Simulation summary

With HSEsol, we obtain for BaMn2Sb2 (I4/mmm) a spin magnetic moment μ_S on the manganese atom of 4.35 μ_B. Measurements on BaMn2Sb2 (I4/mmm) find an ordered moment of 3.83 μB (for Mn, at 6 K, by neutron diffraction, on a single crystal).
With MS2, we obtain for MnB4 (P21/c) a spin magnetic moment μ_S on the manganese atom of 0.45 μ_B.
Calculations on full-Heusler Mn2VAl with r²SCANh yield a spin magnetic moment μ_S on the manganese atom of 3.65 μ_B and a spin magnetic moment μ_S on the vanadium atom of 2.39 μ_B. As measured, it has an ordered moment of 1.5 μB (for Mn, give or take 0.3, by neutron diffraction) and an ordered moment of 0.9 μB (for V, by neutron diffraction).
With GGA-PBEsol, we obtain for Heusler Cu2MnIn a spin magnetic moment μ_S on the manganese atom of 3.51 μ_B.